DFT results

Task: estimate the r2SCAN result for tetragonal Na3WO4Cl (space group #129).
Answer: phonon cutoff frequency 947 cm⁻¹, average phonon wavenumber 294 cm⁻¹, first-moment Debye temperature 564 K, maximum phonon gap 436 cm⁻¹, ZPVE 54.7 meV atom⁻¹ and constant-volume specific heat capacity at 298 K 0.524 kJ/(kg K)

Task: estimate the r2SCAN result for monoclinic CsCOF3 (space group #14).
Answer: phonon cutoff frequency 1629 cm⁻¹, frequency of the uppermost LO branch as q → 0 1629 cm⁻¹, average phonon wavenumber 408 cm⁻¹, first-moment Debye temperature 783 K, maximum phonon gap 591 cm⁻¹ and ZPVE 75.9 meV atom⁻¹

In the lab, PdBi (monoclinic alpha-PdBi, P21) shows a Debye temperature of 163 K (single crystal, calorimetric, heat capacity fit).
Q: What does r2SCAN give for hexagonal PdBi (space group #194)?
A: The phonon cutoff frequency is 179 cm⁻¹, the average phonon wavenumber is 93 cm⁻¹, the first-moment Debye temperature is 179 K, the maximum phonon gap is 0 cm⁻¹, the ZPVE is 17.3 meV atom⁻¹ and the constant-volume specific heat capacity at 298 K is 0.155 kJ/(kg K).

Task: estimate the r2SCAN result for trigonal Co2AlSi2 (space group #164).
Answer: phonon cutoff frequency 459 cm⁻¹, average phonon wavenumber 285 cm⁻¹, first-moment Debye temperature 547 K, maximum phonon gap 50 cm⁻¹, ZPVE 53.0 meV atom⁻¹ and constant-volume specific heat capacity at 298 K 0.525 kJ/(kg K)

Task: estimate the r2SCAN+rVV10 result for tetragonal CuHg2GaSe4 (space group #121) (remark: may be too low, without LO-TO splitting).
Answer: phonon cutoff frequency 242 cm⁻¹

Q: What does r2SCAN give for L12 FePd3?
A: The phonon cutoff frequency is 256 cm⁻¹, the average phonon wavenumber is 148 cm⁻¹, the first-moment Debye temperature is 284 K, the maximum phonon gap is 0 cm⁻¹, the ZPVE is 27.5 meV atom⁻¹ and the constant-volume specific heat capacity at 298 K is 0.254 kJ/(kg K).

Q: What does r2SCAN give for cubic Ge3Sb4O12 (space group #220)?
A: The phonon cutoff frequency is 858 cm⁻¹, the frequency of the uppermost LO branch as q → 0 is 857 cm⁻¹, the average phonon wavenumber is 354 cm⁻¹, the first-moment Debye temperature is 679 K, the maximum phonon gap is 257 cm⁻¹ and the ZPVE is 65.8 meV atom⁻¹.

Task: estimate the r2SCAN+rVV10 result for monoclinic Hg2CdSe3 (space group #9) (remark: may be too low, without LO-TO splitting).
Answer: phonon cutoff frequency 191 cm⁻¹

Q: What does r2SCAN+rVV10 give for trigonal Ca3Bi2 (space group #164)?
A: The phonon cutoff frequency is 223 cm⁻¹, the frequency of the uppermost LO branch as q → 0 is 196 cm⁻¹, the average phonon wavenumber is 117 cm⁻¹, the first-moment Debye temperature is 224 K, the maximum phonon gap is 17 cm⁻¹ and the ZPVE is 21.7 meV atom⁻¹.

Q: What does r2SCAN give for monoclinic Bi4Ti3O12 (space group #9)?
A: The phonon cutoff frequency is 876 cm⁻¹, the frequency of the uppermost LO branch as q → 0 is 876 cm⁻¹, the average phonon wavenumber is 316 cm⁻¹, the first-moment Debye temperature is 607 K, the maximum phonon gap is 0 cm⁻¹ and the ZPVE is 58.8 meV atom⁻¹.